We ran r2SCAN with HSE06 band edges on O vacancy in rutile GeO2 [P42/mnm] (remark: further charges may be stable) and found that its luminescence band width at room temperature for capture of a hole by the defect with charge 0 is 0.70 eV.
When Al5P2As2Sb [R3m, no. 160] (external pressure of 6 GPa) is calculated with MACE-MPA-0 (machine-learned potential), the minimum optical phonon frequency ω_min at the Γ point (imaginary modes negative) is 45.90 cm⁻¹.
When W3MoSe4S4 [P-6m2] is calculated with r2SCAN and r2SCAN+rVV10, the static dielectric constant ε_0 is 11.7.
We ran r2SCAN on crystalline Os3V on top of ZrO2, with 7 interfacial O atoms per nm² (remark: a learned potential made the glass) and found that its Φ_m of the separated electrode is 5.837 eV and its unrelaxed work of separation is 1.741 J m⁻².
We ran PBEsol on Y2In2SeS5 [P1, no. 1] (remark: doubtful) and found that its hole conductivity effective mass (directional harmonic mean) is 0.958 mₑ.
We ran r2SCAN+rVV10 on LiHg6Os7O24 [P-1, no. 2] (remark: the magnetic order is undecided) and found that its max. atomic moment is 1.16 μ_B, its spontaneous magnetization is 0.03 T and its magnitude of the spin polarization at the Fermi level is 0.00 %.
When KV4O10 [Cmcm, no. 63] is calculated with r2SCAN, the atomic volume is 13.2 Å³ per atom. When KV4O10 (Cmcm) is measured, the volume is 13.26 Å³/atom (diffraction).
We ran r2SCAN+rVV10 on a (0 0 1) slab of BaSiSe3 [C2/m, no. 12] and found that its surface formation energy is 0.27 J m⁻².